NiCu₂ (Cmcm) was studied in r²SCAN, where its plasma frequency equals 5.07 eV, its √⟨v_F²⟩ equals 5.43 ×10⁵ m/s, its product of electrical resistivity ρ and carrier mean free path λ equals 10.7 ×10⁻¹⁶ Ω m², its minimum plasma frequency equals 3.80 eV, its highest plasma frequency ωp in any direction equals 5.61 eV and its resistivity × MFP along the best axis equals 9.11 ×10⁻¹⁶ Ω m².
Within HSE, interstitial barium in BaTa₂O₆ (P-31m) (remark: further charges may be stable) is found to have a (+2/+1) defect level above the top of the valence band of 4.97 eV, a (+2/+1) defect level below the bottom of the conduction band of 0.96 eV, a (+1/0) defect level above the top of the valence band of 5.04 eV and a (+1/0) defect level below the bottom of the conduction band of 0.89 eV.
Lu2O3 (Ia-3) (at 300 K) was studied in r²SCAN, where its wavenumber below which vibrational modes carry 50% of the heat current equals 47 1/cm and its wavenumber below which vibrational modes carry 90% of the heat current equals 119 1/cm.
ZnHgGe₂O₆ (R3) was studied in GGA-PBEsol, where its Debye temperature derived from elastic moduli equals 523.4 K.
Within HSEsol, GeP₄S₇ (P-3m1) is found to have a theoretical min. direct gap of 0.542 eV.
6H-Ba₃HoRu₂O₉ was studied in r²SCAN, where its valence-band separation Ev1 − Ev2 within the VBM spin channel equals 0.07 eV.
zincospiroffite (Zn₂Te₃O₈) was studied in r²SCAN, where its cell volume per atom equals 14.8 Å3/atom. Experiment gives it a volume of 14.82 Å³/atom (diffraction).
Within r²SCAN, LaY₂Au₆ (Immm) is found to have a lanthanum electric field gradient (Vzz) of -4.49 ×10²¹ V/m², a modulus of the lanthanum nuclear quadrupole coupling e²Qq/h of 22.4 MHz, a maximum lanthanum nuclear quadrupole resonance (NQR) frequency of 4.75 MHz, an yttrium electric field gradient (Vzz) of 1.94 ×10²¹ V/m² and a (Vxx − Vyy)/Vzz at the Y site of 0.29.
Oxygen-site chlorine in gamma-TeO₂ (crystallographic site 4a located at 0.17, 0.25, 0.22) was studied in r²SCAN with HSE06 band edges, where its 300 K emission peak width (FWHM) for capture of a VBM hole by the 0 charge state equals 0.60 eV.
Ag2HgSiTe3Se (Cm) was studied in r²SCAN+rVV10 and r²SCAN (remark: signs depend on the cell's orientation), where its piezoelectric stress constant (e11) equals -0.75 C/m2, its piezoelectric stress constant (e12) equals 0.29 C/m2, its piezoelectric stress constant (e13) equals -0.01 C/m2, its piezoelectric stress constant (e15) equals 0.15 C/m2, its piezoelectric stress constant (e24) equals -0.16 C/m2 and its piezoelectric stress constant (e26) equals 0.03 C/m2.
An arsenic vacancy in SrLaAsSe (R3m) was studied in r²SCAN+rVV10 with HSE06 band edges (remark: further charges may be stable), where its unpaired-spin count for q = +3 equals 0.00, its unpaired-spin count for q = +2 equals 1 and its unpaired-spin count for q = +1 equals 0.00.
Fe3Si (Fm-3m) (+2.4% uniaxial strain along [001], other dimensions held) was studied in PBEsol+DMFT, where its largest lasting magnetic moment of any d shell in the paramagnetic regime equals 2.318 μB and its largest instantaneous d-electron local moment equals 2.591 μB.
Within r²SCAN, La₂Ni₂Zn (Immm) is found to have a density of 7.52 g/cc, an energy above the convex hull of competing phases of 3 meV per atom, an atomization energy per atom of 4.05 eV atom⁻¹ and a DOS at the Fermi level of 0.77 per eV per atom.
Ga₂AlCrO₆ (R3) (for T = 600 K) was studied in r²SCAN+U, where its phononic part of the thermal conductivity for heat flow along the crystallographic a axis equals 6.7 W m⁻¹ K⁻¹, its lattice contribution to the b-axis thermal conductivity equals 6.7 W m⁻¹ K⁻¹ and its c-axis lattice thermal conductivity equals 7.5 W m⁻¹ K⁻¹.
Within HSE06 + spin-orbit coupling, mobile electrons in Ag₂Se (P2₁2₁2₁) is found to have a maximum power factor per unit relaxation time (PF/τ) at room temperature of 1.4 ×10¹⁰ W/(m K² s), a maximum power factor per unit relaxation time (PF/τ) at 600 K of 2.4 ×10¹⁰ W/(m K² s) and a maximum power factor per unit relaxation time (PF/τ) at 900 K of 4.7 ×10¹⁰ W/(m K² s).
Ca₂ScRh₇P₃ (I-4m2) was studied in r²SCAN, where its Sc 3d orbital occupancy per atom equals 1.8, its band center ε_3d − EF of occupied Sc states equals -2.33 eV, its Rh 4d orbital occupancy per atom equals 8.4, its band center ε_4d − EF of occupied Rh states equals -2.55 eV, its P 3p orbital occupancy per atom equals 3.6 and its band center ε_3p − EF of occupied P states equals -4.61 eV.
Within r²SCAN+rVV10, MgGa₂Se₄ (I-4) is found to have a conduction-band density-of-states effective mass of 0.21 m_e, a Nc at room temperature of 2.5e+18 cm⁻³, an energy separation between the two lowest conduction bands of 0.72 eV, an effective mass of holes of 1.1 m_e, a hole density-of-states effective mass of 4.1 m_e and a valence-band effective DOS at room temperature of 2.1e+20 cm⁻³.
MnO(SO₄) (C2/c) was studied in r²SCAN+U shifted to the HSE06 gap, where its theoretical blueshift of the absorption onset from the bandgap equals 0.03 eV, its photon energy hν at the 10 per micron onset of direct absorption equals 3.34 eV, its linear absorption coefficient (direct transitions, 589 nm) equals 0.00 per μm and its ideal solar conversion efficiency of a 0.5 micron thick PV cell without phonon-assisted absorption equals 17.8 %.
BaRhBi₂ (Cmcm) was studied in r²SCAN+rVV10, where its density of electronic states at εF equals 0.46 per eV per atom.
Within r²SCAN with HSE06 band edges, hydrogen at an interstitial site in monoclinic SrNb₂O₆ (remark: further charges may be stable) is found to have an E_ZPL (hole capture, initial charge 0) of 4.08 eV.
KBeAs (P-6m2) was studied in r²SCAN shifted to the HSE06 gap, where its n(E ⊥ c) at 589 nm equals 3.05 and its refractive index n in the crystallographic c direction at λ = 589 nm equals 2.31.
Ba₄CuAgAu₂O₈ (I4/mmm) (pressure: 2.5 GPa) was studied in GGA-PBEsol (remark: doubtful: the average over energy may be far from the value at the Fermi level itself, and can even change the other way), where its density of states N(E) averaged over approximately EF ± 0.4 eV equals 0.631 states/eV per atom.
The (110) face of Pd₈Si₂P (C2/m) (film thickness 3.9 Å) was studied in GGA-PBEsol, where its density of states N(E) averaged over approximately EF ± 0.2 eV equals 0.519 states/eV per atom.
BaPt₃Ag₂ (P6/mmm) was studied in r²SCAN, where its lowest ω_opt(Γ) (< 0 if imaginary) equals 32.98 1/cm.